Simulation summary

Calculations on AlBa2SbO6 [P4/mmm] with DFT-PBEsol yield an average electron effective mass of 0.23 m_0.

With DFT-PBEsol, we obtain for RuCu2Al [F-43m] (remark: without LO-TO splitting) a highest phonon wavenumber at q = 0 (without LO–TO splitting) of 317 cm-1.

Calculations on TiNiCl6 [R-3] with r²SCAN+U yield a maximum local magnetic moment of 1.68 Bohr magnetons, a spontaneous magnetization of 0.00 T and a FM stabilisation energy against the most favourable competing order of -2.4 meV per magnetic atom.

With DFT-r2SCAN, we obtain for VTa4As4P [P63/mmc] an average volume per atom of 16.9 Å³/atom.

Calculations on a sheet of GaB3N3As [Cm] (1 layer) with PET-MAD-S 1.6+D3(BJ) (machine-learned potential) yield a cleavage energy Ecl of 0.36 J/m2.

Calculations on BaSb2S4 [Imm2] with r²SCAN+rVV10 yield a ΔHf of -0.94 eV atom⁻¹.

With DFT-r2SCAN, we obtain for alpha-germanium telluride [R3m] (+1.6% biaxial strain in the (0001) plane) an average electron effective mass of 0.21 m_0.

With DFT-r2SCAN, we obtain for HfIr2Si [Cmcm] an average volume per atom of 15.3 Å³/atom.

Calculations on NaLiLu2O4 [R-3m] with DFT-HSE06 yield an average volume per atom of 12.4 Å³/atom.

With BLYP, we obtain for B2 cobalt aluminide [Pm-3m] (+2.25% uniaxial strain along [110], other dimensions held) a wavenumber of the lowest-lying optical phonon at the Brillouin zone centre (negative if imaginary) of 262.1 cm-1.

Calculations on NiPtIr2 [Pmmm] with PET-OMat-S (machine-learned potential) yield a wavenumber of the lowest-lying optical phonon at the Brillouin zone centre (negative if imaginary) of 93.13 cm-1.

With DFT-r2SCAN, we obtain for an atomically thin sheet of SnZrS2Se2 a computed band gap of 0.19 eV.

With vdW-DF-cx, we obtain for fluorite-type CoSi2 [Fm-3m] (at 10 GPa) a wavenumber of the lowest-lying optical phonon at the Brillouin zone centre (negative if imaginary) of 368.1 cm-1.

Calculations on SrPtP [I41md] with DFT-r2SCAN yield an average volume per atom of 21.4 Å³/atom.

Calculations on C15 V2Ta [Fd-3m] with PET-MAD-S 1.6 (machine-learned potential) yield a ΔHf of -0.12 eV atom⁻¹.

With r²SCAN+U, we obtain for gamma-manganese dioxide [C2/m] a relative volume change on filling with lithium of 10.6 %, an average lithium insertion voltage of 3.39 V, an average binding energy of interstitial Li of 3.39 eV atom⁻¹, an energy of the Li-filled structure relative to competing phases of 12 meV/atom and an average Li insertion potential of 3.39 V.

Calculations on Sc2LiI6 [P-31m] with r²SCAN+rVV10 yield an average volume per atom of 34.6 Å³/atom.

Calculations on Rb2ClF [P4/mmm] with DFT-PBEsol yield a K0 of 20 GPa.

Calculations on chromium(II,III) oxide (Cr3O4) [Immm] with r²SCAN+U yield a net spin moment of 0.00 Bohr magnetons per atom.

Calculations on Se2Br2 [P21/c] with r²SCAN+D4 yield an average volume per atom of 32.6 Å³/atom. In experiments on it, the volume is 32.36 Å³/atom (diffraction).

Calculations on NiSi4P3 [Pmm2] with a learned potential, quasi-harmonic to first order, on a structure that the potential relaxed and DFT didn't yield a direction-averaged linear CTE at 300 K (MLIP) of 3.2 10⁻⁶/K, an average linear CTE (300–1000 K, MLIP) of 4.3 10⁻⁶/K, a thermodynamic Grüneisen parameter at 300 K computed with a machine-learned interatomic potential of 0.56, a thermal pressure coefficient αK_T at 300 K (MLIP) of 1.04 MPa/K, a linear thermal expansion coefficient along the a axis at 300 K from a machine-learning potential of 4.7 10⁻⁶/K and a coefficient of thermal expansion in the b direction at 300 K calculated with a machine learning interatomic potential of 1.8 10⁻⁶/K.

Calculations on thoreaulite (Ta2SnO6) (gap: G0W0, wavelength: 589, thickness: 500) with an independent-particle absorption spectrum (r²SCAN+rVV10, shifted to G0W0's gap) yield a computed absorption onset relative to the band gap of 0.10 eV, an index of refraction at 589 nm of 2.31 and a 589 nm birefringence of 0.158. Experiment gives it a refractive index of 2.388 (at 589 nm, least principal value).

With SevenNet-l3i5 (machine-learned potential), we obtain for HfZrGe2O8 [I-4] a K0 of 212 GPa.

With r²SCAN+rVV10, we obtain for Al(OH)3 [Cm] a net spin moment of 0.00 Bohr magnetons per atom.